First-principles data

orthorhombic Fe₄Bi₂O₉ in Pbam, No. 55 by revPBE => cell length a 8.158 angstrom, length of lattice vector b 8.675 angstrom, unit-cell parameter c 6.116 angstrom; vs measured: a = 7.975, b = 8.441, c = 6.004 Å (orthorhombic Pbam, 200 K, neutron powder diffraction, on the paper's own axes)
monoclinic Ga₃ZnSr₂ in Cm, No. 8 by r²SCAN => N_4d(E_F) of Sr in states/(eV·Sr atom) 0.32, N_3d(E_F) of Zn in states/(eV·Zn atom) 0.009, N_4s(E_F) of Ga in states/(eV·Ga atom) 0.023, N_4p(E_F) of Ga in states/(eV·Ga atom) 0.32
C7H6CuMo2N4O7 in P-1 by r²SCAN+rVV10 => electron occupation of the 3d subshell per copper atom 9.2, band center ε_3d − E_VBM of occupied Cu states -2.11 eV, electron occupation of the 4d subshell per molybdenum atom 3.4, band center ε_4d − E_VBM of occupied Mo states -4.26 eV, electron occupation of the 2p subshell per carbon atom 2.5, band center ε_2p − E_VBM of occupied C states -5.36 eV
tetragonal Y₄P₃Se in I4/mmm, No. 139 by SevenNet-0 (machine-learned potential) => C44 32.69 GPa, Poisson's ratio ν_H in the Hill approximation 0.279, polycrystalline longitudinal elastic wave velocity v_l 5.552 km/s, shear sound speed (polycrystalline) 3.075 km/s, Debye characteristic temperature from elastic data 357.3 K
monoclinic Ga₄Sc₂O₉ (100) surface in C2/m, No. 12 by the study of adsorption in HSE06 (starting from r²SCAN's structures) (remark: at this coverage) => E_ads(H) from HSE06 1.12 eV
ZrZnGa2 in P4/mmm by r²SCAN => nearest-neighbour Zn–Ga distance 2.85 angstrom, nearest-neighbour Zr–Ga distance 2.85 angstrom
rhombohedral Ta₃TiCa₄N₈ in R3̄m, No. 166 by r²SCAN => Re(ε) at 633 nm 5.5, ε_2 at 633 nm 3.3
monoclinic InGeBi in Cm, No. 8 by PBEsol => cell length a 6.564 angstrom, length of lattice vector b 5.750 angstrom, unit-cell parameter c 8.413 angstrom, ρ_calc 8.548 g cm⁻³, average nearest-neighbor distance ⟨d_NN⟩ 2.840 angstrom, lattice parameter β (conventional cell) 104.1 °
Pd2HfIn in Fm-3m by revTPSS => formation energy -0.73 eV/atom
rhombohedral BiOsBa₂O₆ in R3̄, No. 148 by HISS (remark: not the ground state; without LO-TO splitting) => ω_max(Γ) 793 cm^-1
trigonal BiNa₂RbCs₃As in P3m1, No. 156 by MACE-MPA-0 (machine-learned potential) => softest optical mode frequency at q = 0 (negative if unstable) 27.80 cm^-1
monoclinic LuLa₅Sb₆ in C2/m, No. 12 by r²SCAN => ρ_calc 6.494 g cm⁻³, average nearest-neighbor distance ⟨d_NN⟩ 3.189 angstrom, cell length a 7.943 angstrom, length of lattice vector b 13.76 angstrom, unit-cell parameter c 7.945 angstrom, lattice parameter β (conventional cell) 109.5 °
cubic Laves phase Pd₂Sr (111) surface in Fd3̄m, No. 227, top layer Pd, then Sr and, on the other side, top layer Sr, then 3 Pd by r²SCAN => averaged surface energy E_surf 1.05 J/m2, average isotropic surface stress (positive = tensile) 2.3 N/m
MnPdPt2 in I4/mmm by r²SCAN => magnitude of m_s(Mn) with SOC 4.06 Bohr magnetons, magnitude of m_s(Pd) with SOC 0.18 Bohr magnetons
tetragonal Be₃Pt₄Ta in P4/mmm, No. 123 by r²SCAN => average net Bader charge per Ta atom 1.19 e, average net Bader charge per Pt atom -1.52 e, average net Bader charge per Be atom 1.63 e
tetragonal Hg₃W₁₀Si₁₆ (001) surface in I4/mmm, No. 139 by r²SCAN+rVV10 => specific surface energy 0.73 J/m2
Sr2AgCu3P4 in P-4m2, neutral Cu vacancy (4-fold site), 30-atom cell by HSE06 => density of states within about 0.4 eV of the Fermi energy 0.317 states/eV per atom
monoclinic NaSbS2 in C2/c, Mg on Na's site, in the growth that favours it most by r²SCAN with HSE06 band edges (remark: further charges may be stable) => formation energy for E_F in the middle of the band gap 0.54 eV
monoclinic LaSbO₄ (lanthanum orthoantimonate) in P2₁/c, No. 14 by r²SCAN => effective mass of holes at an angle of 9° to [101] 3.0 mₑ, b-axis hole mass m_h,b 4.7 mₑ, effective mass of holes at an angle of 9° to [101̄] 6.7 mₑ
Nb6CrRu5 in Cmmm by r²SCAN => N_4d(E_F) of Nb in states/(eV·Nb atom) 1.14, N_3d(E_F) of Cr in states/(eV·Cr atom) 0.37, N_4d(E_F) of Ru in states/(eV·Ru atom) 0.88
Sr2FeCrO6 in P1 by r²SCAN+U => E_above_hull 70 meV atom⁻¹, ρ_calc 5.46 g cm⁻³
monoclinic Rh₂La₂Sr in C2/m, No. 12 by r²SCAN => nearest-neighbour La–Rh distance 2.77 angstrom, nearest-neighbour Sr–Rh distance 3.08 angstrom
tetragonal Al₃Cr₈B in P422, No. 89, using the W₈Al₃B cell parameters by BLYP => density of states within about 0.4 eV of the Fermi energy 0.908 states/eV per atom
tetragonal SnAuCu in I4/mmm, No. 139 by MACE-MPA-0 (machine-learned potential) => softest optical mode frequency at q = 0 (negative if unstable) 25.61 cm^-1
trigonal MoInBaF₆ in P3̄, No. 147 by r²SCAN+U => average net Bader charge per Ba atom 1.75 e, average net Bader charge per In atom 0.95 e, average net Bader charge per Mo atom 2.14 e, average net Bader charge per F atom -0.81 e
tetragonal CdGeBi₂ in I4̄2d, No. 122 by r²SCAN+rVV10 => formation energy 0.17 eV/atom
monoclinic Pb₄Zr₃TiO₁₂ (PZT 75/25) in Pm, No. 6 by r²SCAN => EFG V_zz (Ti) 3.16 ×10²¹ V/m², asymmetry parameter of the electric field gradient at Ti 0.02, Ti NQCC (absolute value) 18.9 MHz, highest-frequency Ti NQR line 4.04 MHz
Zn2PN3 in Cmc21, -1% biaxial strain in the (010) plane by r²SCAN => V/N 10.3 Å3/atom
rhombohedral SnBi₂AgTlSe₃S₂ in R3m, No. 160 by r²SCAN+rVV10 => V/N 25.9 Å3/atom
monolayer WSi2N4 on MoSi2(110) by r²SCAN+rVV10 => unrelaxed separation energy per unit area 0.397 J/m2, interfacial separation d_int 3.48 angstrom, contact work function 4.161 eV, change in vacuum level upon adsorption of the 2D material -0.491 eV
BaY2PdO5 in P4/mbm by r²SCAN => Fröhlich α (holes) 4.39, E_bind of the hole polaron 243 meV, average LO phonon energy 52 meV
Gd4Si3S12 in R3c, 155Gd Mössbauer spectrum by r²SCAN => average Mössbauer isomer shift (IS) referenced to a source in a matrix of SmPd₃ 0.60 mm/s